Simulation summary

Q: What does Boltzmann equation in r²SCAN give for zinc gallium sulfide in P-42m?
A: The relative coherence contribution to the lattice thermal conductivity at 300 K (BTE, r2SCAN) is 0.00 %, the κph anisotropy ratio (max/min, 300 K, r2SCAN-BTE) is 1.18, the lowest directional κL at 300 K (r2SCAN, phonon BTE) is 14.10 W/mK, the ⟨Γ/ω⟩ (phonon BTE, r2SCAN, 300 K) is 0.70 % and the mean κ_lat at T = 300 K obtained by solving the phonon Boltzmann equation with r2SCAN force constants is 15.83 W/mK.

Q: What does Boltzmann equation in r²SCAN give for MnGeO4 in P2/c?
A: The relative coherence contribution to the lattice thermal conductivity at 300 K (BTE, r2SCAN) is 1.12 % and the ⟨Γ/ω⟩ (phonon BTE, r2SCAN, 300 K) is 0.80 %.

Task: estimate the Boltzmann equation in r²SCAN result for 10H-carborundum in P3m1.
Answer: relative coherence contribution to the lattice thermal conductivity at 300 K (BTE, r2SCAN) 0.66 %, κph anisotropy ratio (max/min, 300 K, r2SCAN-BTE) 1.46, lowest directional κL at 300 K (r2SCAN, phonon BTE) 264.60 W/mK, mean relative phonon linewidth at 300 K (r2SCAN) 0.1 % and orientationally averaged κ_lat at 300 K from r2SCAN 345.53 W/mK
When SiC (phase not stated) is measured, the thermal conductivity is 4.9 W/(cm K), or 490 W/(m K) (substrate).

Q: What does Boltzmann equation in r²SCAN+rVV10 give for half-Heusler YNiSb?
A: The relative coherence contribution to the lattice thermal conductivity at 300 K (BTE, r2SCAN) is 0.96 %, the κph anisotropy ratio (max/min, 300 K, r2SCAN-BTE) is 1.00, the lowest directional κL at 300 K (r2SCAN, phonon BTE) is 9.77 W/mK, the ⟨Γ/ω⟩ (phonon BTE, r2SCAN, 300 K) is 0.76 % and the mean κ_lat at T = 300 K obtained by solving the phonon Boltzmann equation with r2SCAN force constants is 9.77 W/mK.
As measured, it has a thermal conductivity of 2.3 W/(m K) (300 K, lattice part).

Q: What does Boltzmann equation in r²SCAN give for Nd2GeO5 in P2_1/c?
A: The relative coherence contribution to the lattice thermal conductivity at 300 K (BTE, r2SCAN) is 33.73 %, the κph anisotropy ratio (max/min, 300 K, r2SCAN-BTE) is 1.21, the lowest directional κL at 300 K (r2SCAN, phonon BTE) is 1.37 W/mK, the ⟨Γ/ω⟩ (phonon BTE, r2SCAN, 300 K) is 3.59 % and the orientationally averaged κ_lat at 300 K from r2SCAN is 1.5 W/mK.

Task: estimate the Boltzmann equation in r²SCAN result for magnesium germanium diphosphide in I-42d.
Answer: relative coherence contribution to the lattice thermal conductivity at 300 K (BTE, r2SCAN) 0.93 %, κph anisotropy ratio (max/min, 300 K, r2SCAN-BTE) 1.15, lowest directional κL at 300 K (r2SCAN, phonon BTE) 22.54 W/mK, ⟨Γ/ω⟩ (phonon BTE, r2SCAN, 300 K) 0.67 % and orientationally averaged κ_lat at 300 K from r2SCAN 23.7 W/mK

Task: estimate the Boltzmann equation in r²SCAN+rVV10 result for ZnSnAsP in I2_12_12_1.
Answer: relative coherence contribution to the lattice thermal conductivity at 300 K (BTE, r2SCAN) 0.38 %, κph anisotropy ratio (max/min, 300 K, r2SCAN-BTE) 1.11, lowest directional κL at 300 K (r2SCAN, phonon BTE) 23.29 W/mK, r2SCAN+vdW average phonon linewidth-to-frequency ratio at 300 K 0.9 % and mean κ_lat at T = 300 K obtained by solving the phonon Boltzmann equation with r2SCAN force constants 24.53 W/mK
In the lab, ZnSnAsP (alloy, I-42d) shows a thermal conductivity of 2.3 W/(m K) (300 K, flash thermal diffusivity).

Task: estimate the Boltzmann equation in r²SCAN result for ordered Y2Te0.5S2.5 in C2/m.
Answer: relative coherence contribution to the lattice thermal conductivity at 300 K (BTE, r2SCAN) 3.35 %, lattice thermal conductivity anisotropy κ_max/κ_min at 300 K (r2SCAN) 3.46, minimum over directions of the r2SCAN lattice thermal conductivity (LTC) at 300 K 1.77 W/mK, mean relative phonon linewidth at 300 K (r2SCAN) 1.4 % and mean κ_lat at T = 300 K obtained by solving the phonon Boltzmann equation with r2SCAN force constants 3.80 W/mK

Q: What does Boltzmann equation in r²SCAN give for Ca2Ge3O8 in C2/m?
A: The relative coherence contribution to the lattice thermal conductivity at 300 K (BTE, r2SCAN) is 6.37 %, the κph anisotropy ratio (max/min, 300 K, r2SCAN-BTE) is 1.67, the lowest directional κL at 300 K (r2SCAN, phonon BTE) is 6.07 W/mK, the mean relative phonon linewidth at 300 K (r2SCAN) is 2.5 % and the orientationally averaged κ_lat at 300 K from r2SCAN is 7.63 W/mK.

Task: estimate the Boltzmann equation in r²SCAN result for Mg2Te3O8 in C2/c.
Answer: relative coherence contribution to the lattice thermal conductivity at 300 K (BTE, r2SCAN) 12.94 %, κph anisotropy ratio (max/min, 300 K, r2SCAN-BTE) 1.42, minimum over directions of the r2SCAN lattice thermal conductivity (LTC) at 300 K 2.79 W/mK, ⟨Γ/ω⟩ (phonon BTE, r2SCAN, 300 K) 2.32 % and mean κ_lat at T = 300 K obtained by solving the phonon Boltzmann equation with r2SCAN force constants 3.23 W/mK

Task: estimate the Boltzmann equation in r²SCAN result for BeHgSi2As4 in I-4.
Answer: relative coherence contribution to the lattice thermal conductivity at 300 K (BTE, r2SCAN) 0.71 %, κph anisotropy ratio (max/min, 300 K, r2SCAN-BTE) 1.27, lowest directional κL at 300 K (r2SCAN, phonon BTE) 7.68 W/mK, ⟨Γ/ω⟩ (phonon BTE, r2SCAN, 300 K) 0.78 % and orientationally averaged κ_lat at 300 K from r2SCAN 9.04 W/mK

Q: What does Boltzmann equation in r²SCAN give for Cu2ZnSiSe2S2 in C2?
A: The relative coherence contribution to the lattice thermal conductivity at 300 K (BTE, r2SCAN) is 1.71 %, the κph anisotropy ratio (max/min, 300 K, r2SCAN-BTE) is 1.05, the lowest directional κL at 300 K (r2SCAN, phonon BTE) is 5.56 W/mK, the ⟨Γ/ω⟩ (phonon BTE, r2SCAN, 300 K) is 2.43 % and the mean κ_lat at T = 300 K obtained by solving the phonon Boltzmann equation with r2SCAN force constants is 5.69 W/mK.

Q: What does Boltzmann equation in r²SCAN give for BaFeTeO6 in C2?
A: The relative coherence contribution to the lattice thermal conductivity at 300 K (BTE, r2SCAN) is 3.53 % and the ⟨Γ/ω⟩ (phonon BTE, r2SCAN, 300 K) is 1.77 %.

Q: What does Boltzmann equation in r²SCAN+rVV10 give for CaGa2SnAs4 in I-42m?
A: The relative coherence contribution to the lattice thermal conductivity at 300 K (BTE, r2SCAN) is 7.30 %, the κph anisotropy ratio (max/min, 300 K, r2SCAN-BTE) is 1.29, the lowest directional κL at 300 K (r2SCAN, phonon BTE) is 1.89 W/mK, the ⟨Γ/ω⟩ (phonon BTE, r2SCAN, 300 K) is 2.16 % and the direction-averaged lattice thermal conductivity κL at 300 K from dispersion-corrected r2SCAN is 2.25 W/mK.